DFT results

Calculations on Rb2HgTe (Fm-3m) with hybrid DFT (HSE06) yield a theoretical lowest direct bandgap of 2.58 eV.
Calculations on WMoGe (I-4m2) with DFT-PBE yield a theoretical VBM–CBM gap of 0.00 eV.
Calculations on LiCo2O4 (Imma) with r²SCAN+U yield a theoretical lowest direct bandgap of 1.24 eV.
With DFT-PBE, we obtain for Nb₂CSi (P-6m2, #187) a mean density of states in a window of roughly ±0.2 eV centred on EF of 0.446 states/eV per atom and an average Fermi velocity of 2.938 10⁵ m/s.
Calculations on CdCo₂Ge (Fm-3m, #225) with SCAN yield an enthalpy of formation of 0.22 eV per atom.
With DFT (r2SCAN), we obtain for NaFe(SO4)F (C2/c) a density ρ of 3.40 g/cc, a formation energy ΔEcp relative to the most competing phases of 24 meV/atom and a cohesive energy Ec of 4.50 eV per atom.
Calculations on ZrCu₄In (F-43m, #216) with isotropic Eliashberg theory in PBEsol yield a superconducting Tc within the isotropic approximation to Eliashberg theory of 0.2 K.
In the lab, NbSi2 (P6222) shows a volume of 14.60 Å³/atom (diffraction). Calculations on C40 NbSi₂ (P6₂22, #180) with DFT (r2SCAN) yield a volume of 14.6 Å³/atom.
With SCAN, we obtain for the (001) surface of ε-FeSi (P213) (8.8 Å film) a magnetic moment of 0.75 μ_B/atom.
Calculations on Ag2PdCl6 (C2/m) with DFT (r2SCAN) yield an enthalpy of formation of -0.61 eV per atom.
Calculations on RbZr₃C₂O₂ (P6₃/mmc, #194) (wavelength: 633, thickness: 10) with DFT-PBEsol yield a minimum plasma energy over polarizations of 0.08 eV, a width of the transparency window above the lowest plasmon of 0.10 eV, a 633 nm reflectivity of 37 %, a −ε1/ε2 at 633 nm of 0.00, a L* value of 57 and a CIELAB red–green component of 14.
With optB86b-vdW, we obtain for the point defect Ni_Fe in NaFe₄Sb₁₂ skutterudite (doped with 12.5% nickel) a mean density of states in a window of roughly ±0.4 eV centred on EF of 0.659 states/eV per atom, a spin polarization near the Fermi level of -44.59 %, a total magnetic moment per cell of 4.077 μB and a largest local magnetic moment (spin contribution) of 0.759 μB.
Calculations on VWN₂ (Imm2, #44) with DFT-PBEsol yield a frequency of the lowest Γ-point optical mode (negative values denote imaginary frequencies) of 246.5 cm-1, an electron-phonon coupling constant λ of 0.394 and an electronic mean free path at T = 300 K of 6.849 nm.
As measured, unstrained NaBr (cubic, Fm-3m) has a density of 3.203 g/cm³ (298 K). With DFT (r2SCAN), we obtain for rock-salt NaBr (Fm-3m, #225) (-2% strain applied along the [001] axis) a density ρ of 3.319 g/cc, a mean nearest-neighbour distance of 2.907 Å, a shortest bond length from Na to its first coordination sphere of 2.907 Å, a maximum first-shell bond length around sodium of 2.976 Å and a mean lateral strain ε_lat of 0.328 %.
With DFT (r2SCAN), we obtain for Nb₆Co₇As₇ (R3, #146) a density ρ of 7.92 g/cc, a formation energy ΔEcp relative to the most competing phases of 36 meV/atom, a cohesive energy Ec of 5.05 eV per atom and a density of states at the Fermi energy of 0.73 per eV per atom.
Calculations on B19 MoRh with PBEsol with the coupling to phonons yield an electronic specific heat coefficient γ of 5.18 mJ/(mol K²).
Calculations on Mg₂ZnO₃ (P3m1, #156) (ordered P3m1 structure with 17% unlike-atom pairs) with DFT (LDA) yield a volume of 11.5 Å³/atom.
Calculations on tetragonal PbTiO3 (P4mm) with r²SCAN+rVV10 yield a magnetic moment of 0.00 μ_B/atom.
As measured, SrGeO3 (triclinic, P-1) has a density of 4.47 g/cm³ (direct density measurement). Calculations on SrGeO3 (Pm-3m) with DFT (r2SCAN) yield a density ρ of 6.29 g/cc, a formation energy ΔEcp relative to the most competing phases of 84 meV/atom and a cohesive energy Ec of 5.28 eV per atom.
With hybrid DFT (HSE06), we obtain for CsNO₂ (P3₁21, #152) a theoretical lowest direct bandgap of 4.17 eV.
Experimentally, CuBr2 (C2/m) has an ordered moment of 0.39 μB (for Cu, at 1.8 K, by neutron diffraction, on a powder). Calculations on CuBr₂ (C2/m, #12) with r²SCAN+D4 yield a maximum local magnetic moment of 0.47 μB, a magnetization of 0.00 T and an energetic preference for ferromagnetism over the lowest-lying alternative ordering of -32 meV per magnetic atom.
With DFT (r2SCAN), we obtain for PrAcO₂Te (Cmcm, #63) a density ρ of 7.50 g/cc and a formation energy ΔEcp relative to the most competing phases of 4 meV/atom.
Calculations on Li₆Cd₅ (Ibam, #72) (wavelength: 633, thickness: 10) with PBEsol, from the optical spectrum yield a Drude plasma energy ħω_p of 4.45 eV.
With PET-OMAD-S (machine-learned potential), we obtain for ZrTaAl₂ (P4/mmm, #123) a G_VRH of 62.09 GPa, a VRH Young's modulus of 160.6 GPa, an elastic tensor component C11 of 231.3 GPa, an elastic tensor component C12 of 57.95 GPa, an elastic tensor component C13 of 97.66 GPa and an elastic tensor component C33 of 193.8 GPa.